Calculated properties

r2SCAN predicts that EuRh2GeSi (I4mm, tetragonal) has a saturation magnetisation μ_0M_s of 0.92 T and a degree of spin polarisation at the Fermi energy of 44 %.
r2SCAN predicts that Ti3ZnIn2 (P4/mmm) has a saturation magnetisation μ_0M_s of 0.16 T and a degree of spin polarisation at the Fermi energy of 19 %.
r2SCAN+rVV10 predicts that La7C3I10 (P-1, triclinic) has a saturation magnetisation μ_0M_s of 0.006 T and a degree of spin polarisation at the Fermi energy of 12 %.
r2SCAN predicts that CuNiF5 (P-1, triclinic) has a saturation magnetisation μ_0M_s of 0.28 T and a degree of spin polarisation at the Fermi energy of 100 %.
r2SCAN+U predicts that RaCr(PO4)2 (C2/m) has a saturation magnetisation μ_0M_s of 0.14 T.
r2SCAN+U+rVV10 gives K2CdCrCl6 (P21/c, monoclinic) a saturation magnetisation μ_0M_s of 0.19 T.
r2SCAN+rVV10 gives CsMnZrSe3 (Cmcm) a saturation magnetisation μ_0M_s of 0.28 T and a degree of spin polarisation at the Fermi energy of -100 %.
r2SCAN gives MnFe2 (Cmcm) a saturation magnetisation μ_0M_s of 2.78 T and a degree of spin polarisation at the Fermi energy of -52 %.
r2SCAN predicts that Fe2NiSi (F-43m, cubic) has a saturation magnetisation μ_0M_s of 1.42 T and a degree of spin polarisation at the Fermi energy of -20 %. Experimentally, it has a saturation moment per atom of 1.025 μB (inverse Heusler, Hg2CuTi type, SQUID magnetometry).
r2SCAN predicts that V2MoCr (Imm2, orthorhombic) has a saturation magnetisation μ_0M_s of 0.031 T and a degree of spin polarisation at the Fermi energy of 8 %.
r2SCAN+U gives Ce3O4Te (P4/mmm, tetragonal) a saturation magnetisation μ_0M_s of 0.16 T and a degree of spin polarisation at the Fermi energy of 100 %.
r2SCAN+U predicts that Cu3Mn(PO4)4 (Pm) has a saturation magnetisation μ_0M_s of 0.15 T and a degree of spin polarisation at the Fermi energy of 59 %.
r2SCAN+U gives SrFe2F6 (C2/m, monoclinic) a saturation magnetisation μ_0M_s of 0.70 T.
r2SCAN+U gives Ba2NiIr3O12 (C2/m, monoclinic) a saturation magnetisation μ_0M_s of 0.030 T and a degree of spin polarisation at the Fermi energy of 15 %.
r2SCAN predicts that W3Mo2Cr (Cmmm, orthorhombic) has a saturation magnetisation μ_0M_s of 0.023 T and a degree of spin polarisation at the Fermi energy of -1 %.
r2SCAN predicts that Mn2Co3Ge (P-3m1) has a saturation magnetisation μ_0M_s of 1.53 T and a degree of spin polarisation at the Fermi energy of 89 %.